Calculated properties

Calculations on WC-type NbN with AM05 (remark: doubtful) yield an intraband plasma frequency ω$_{p}$ (E ∥ c) of 1.423 eV. As measured, NbN (Fm-3m) has a plasma energy of 8.89 eV (film, Drude-Lorentz fit to a published dielectric function).
Calculations on HfNb2N3 (space group I4/mmm) (on the lattice of HfZr2N3) with DFT (PBEsol) (remark: doubtful) yield an intraband plasma frequency ω$_{p}$ (E ∥ c) of 1.796 eV and a c-axis resistivity–mean free path product of 59.85 10⁻¹⁶ Ω m².
With DFT (PBEsol), we obtain for AlMoC$_{2}$ (space group P$\bar{6}$m2) an intraband plasma frequency ω$_{p}$ (E ∥ c) of 6.976 eV, a mean ρ$_{0}$ × λ over crystal directions of 11.97 10⁻¹⁶ Ω m², an in-plane ρ$_{0}$ × λ (⊥ c) of 16.09 10⁻¹⁶ Ω m², a c-axis resistivity–mean free path product of 7.921 10⁻¹⁶ Ω m², a Poisson's ratio (Voigt–Reuss–Hill average) of 0.326 and a polycrystalline longitudinal sound velocity of 8.117 km/s.
Calculations on NbWSi$_{4}$ (space group P4/mmm) with r2SCAN meta-GGA (remark: doubtful) yield an intraband plasma frequency ω$_{p}$ (E ∥ c) of 2.313 eV.
Calculations on TiMoN2 (space group P-6m2) with r2SCAN meta-GGA (remark: doubtful) yield an intraband plasma frequency ω$_{p}$ (E ∥ c) of 1.347 eV.
With DFT (PBEsol), we obtain for TiAgAl$_{2}$ (space group P$\bar{6}$m2) (remark: doubtful) an intraband plasma frequency ω$_{p}$ (E ∥ c) of 2.010 eV.
Calculations on rhombohedral Sb ((0001) biaxial strain, ε = +2%) with DFT (PBEsol) yield an intraband plasma frequency ω$_{p}$ (E ∥ c) of 2.080 eV, a strain energy E$_{s}$ of 7.373 meV per atom and an avg. in-plane stress (+ = tension) of 1.921 GPa.
Calculations on TaCoNiAl (space group P4mm) with DFT (PBEsol) (remark: doubtful) yield an intraband plasma frequency ω$_{p}$ (E ∥ c) of 3.641 eV.